DFT results

Sc2Cr4Co3C3 (C2/c)
functional: r2SCAN
E_f: -0.2 eV per atom

triclinic C16H19IO3S (No. 2)
functional: r²SCAN+rVV10
magnitude of e²qQ/h at the I site: 1793 MHz
highest nuclear quadrupole resonance frequency of iodine: 538 MHz

trigonal Ca3Ga3Ge3O14 (No. 150)
functional: r2SCAN
bulk modulus (K): 112 GPa

tetragonal Ni5Zn2Ge (No. 139)
functional: r2SCAN
magnitude of e²qQ/h at the Ge site: 1.45 MHz
highest nuclear quadrupole resonance frequency of germanium: 0.241 MHz

mazorite (tribarium phosphate)
functional: r2SCAN
V/N: 15 Å^3/atom
observed: volume = 14.64 Å³/atom (diffraction)

tetragonal MgHg2ZnTe4 (No. 115)
functional: r²SCAN+rVV10+SOC
V/N: 32 Å^3/atom

trirutile iron(III) tellurate, neutral V(Te), Te-rich
functional: r²SCAN+U
unrelaxed defect formation energy: 13.62 eV
change in net magnetic moment: 2 Bohr magnetons

orthorhombic ZrGe7 (No. 63)
functional: r2SCAN
mass density: 5.87 g/cc
energy relative to the most stable decomposition products: 120 meV atom⁻¹
cohesive energy (E_coh): 4.22 eV per atom
Fermi-level density of states: 0.18 per eV per atom

(310)-oriented orthorhombic Mg3Rh3Ga surface (No. 65)
functional: LDA
γ_surf: 1.7 J/m2

LaScIrO6 (P-31c)
functional: r2SCAN
B/G: 2.78
longitudinal elastic wave velocity (v_l): 5.69 km s⁻¹
transverse sound velocity: 2.80 km s⁻¹
Debye-averaged speed of sound: 3.15 km s⁻¹
Debye characteristic temperature: 390 K
glass limit of κ_lat: 1.1 W/mK

monoclinic GaAlPSb (No. 10), neutral V(Ga), 32-atom cell, from the pure elements
functional: r2SCAN
formation energy E_f: 1.2 eV

tetragonal zinc titanium nitride (No. 122)
functional: r2SCAN
theoretical direct band gap: 2.85 eV

monoclinic KAg3Te2 (No. 12)
functional: r²SCAN+rVV10
distance to the convex hull: 0.0 meV atom⁻¹
cohesive energy (E_coh): 3.01 eV per atom
mass density: 6.32 g/cc
formation energy per atom including spin-orbit coupling: -0.431 eV per atom

In2Ga3P4Sb (R3m), +1.6% biaxial strain in the (0001) plane
functional: SOGGA
remark: without LO-TO splitting
highest phonon wavenumber at q = 0 (without LO–TO splitting): 358 cm^-1

tetragonal CoGaAl (No. 131), +2% uniaxial strain along [001]
functional: TM
V/N: 15 Å^3/atom

monoclinic Ba2LaTaO6 (No. 14), La(Ta)
functional: r²SCAN with HSE06 band edges
remark: further charges may be stable
spectral width of the emission at room temperature (e⁻ capture, initial q = -1): 0.47 eV

orthorhombic strontium diazide (No. 70)
functional: r2SCAN
electron effective mass along [100]: 0.59 m_e
electron effective mass along b: 0.71 m_e
electron effective mass along c: 2.6 m_e

tetragonal Ba3Hf2O7 (No. 139)
functional: an estimate of Ce³⁺'s light (r²SCAN+U ΔSCF and a learned potential's force constants)
predicted Stokes shift ΔS of the Ce³⁺ activator: 0.33 eV
estimated bandwidth of each component of the Ce³⁺ emission doublet at room temperature: 233 meV

Rb2CuBr3Cl (Immm)
functional: r²SCAN+rVV10
m(Cu): 0.46 Bohr magnetons
m(Cl): 0.08 Bohr magnetons

tetragonal Ti5Si2Sb (No. 140)
functional: r2SCAN
imaginary part of the interband dielectric function at 0.5 eV: 72
imaginary part of the interband dielectric function at 0.75 eV: 37
imaginary part of the interband dielectric function at 1 eV: 24
imaginary part of the interband dielectric function at 1.25 eV: 22
imaginary part of the interband dielectric function at 1.5 eV: 19
imaginary part of the interband dielectric function at 2 eV: 19

CaYIrGa (Amm2)
functional: r2SCAN
real part of the dielectric function at 633 nm: -4.9
imaginary relative permittivity (2nk) at 633 nm: 18

C14H14N2O2S (P-1)
functional: r²SCAN+rVV10
m_e* (2° from [100]): 0.87 m_e
electron effective mass at 3° from the normal to the ab plane: 11 m_e

rhombohedral Cd3In2S6 (No. 146)
functional: r²SCAN+rVV10
average volume of cadmium atoms by Bader partitioning: 20.2 Å^3
average volume of indium atoms by Bader partitioning: 19.1 Å^3
average volume of sulfur atoms by Bader partitioning: 30.6 Å^3

orthorhombic VCoNiPt (No. 47)
functional: r2SCAN
PDOS(E_F) of vanadium 3d orbitals per eV per atom of V: 1.03
PDOS(E_F) of cobalt 3d orbitals per eV per atom of Co: 0.83
PDOS(E_F) of nickel 3d orbitals per eV per atom of Ni: 0.54
PDOS(E_F) of platinum 5d orbitals per eV per atom of Pt: 0.29

monoclinic FrNbS4 (No. 15)
functional: r²SCAN+rVV10
distance to the convex hull: 75 meV atom⁻¹
mass density: 3.65 g/cc
formation energy per atom including spin-orbit coupling: -1.033 eV per atom

Ru2CrGa (P4/mmm)
functional: r2SCAN
occupation n_4d per Ru atom: 7.4
ruthenium 4d band centre (filled states only, Fermi level at zero): -2.63 eV
occupation n_3d per Cr atom: 4.9
chromium 3d band centre (filled states only, Fermi level at zero): -2.34 eV
occupation n_4s per Ga atom: 1.0
gallium 4s band centre (filled states only, Fermi level at zero): -7.51 eV

monoclinic Sr2Ni2Ru2Si3Ge (No. 5), +0.75% biaxial strain in the (001) plane
functional: r2SCAN
lowest q = 0 optical phonon frequency ν_opt (minus sign if imaginary): 115.1 cm^-1

AuPt2Zn (I-4m2), -3% biaxial strain in the (001) plane
functional: r2SCAN
V/N: 15 Å^3/atom

K4PdPu3O12 (Im-3m)
functional: r²SCAN+U
E_VBM − E_VBM(opposite spin): 0.68 eV
CBM offset between the two spin channels: 0.56 eV

ScTi (Pbcm)
functional: r2SCAN
PDOS(E_F) of scandium 3d orbitals per eV per atom of Sc: 0.25
PDOS(E_F) of titanium 3d orbitals per eV per atom of Ti: 0.22

RbCa2Ta3O10 (P4/mmm)
functional: r2SCAN
B/G: 2.89
longitudinal elastic wave velocity (v_l): 4.90 km s⁻¹
transverse sound velocity: 2.39 km s⁻¹
Debye-averaged speed of sound: 2.68 km s⁻¹
Debye characteristic temperature: 328 K
glass limit of κ_lat: 0.91 W/mK

tetragonal Mn2NiZn3 (No. 123)
functional: PBEsol
V/N: 12 Å^3/atom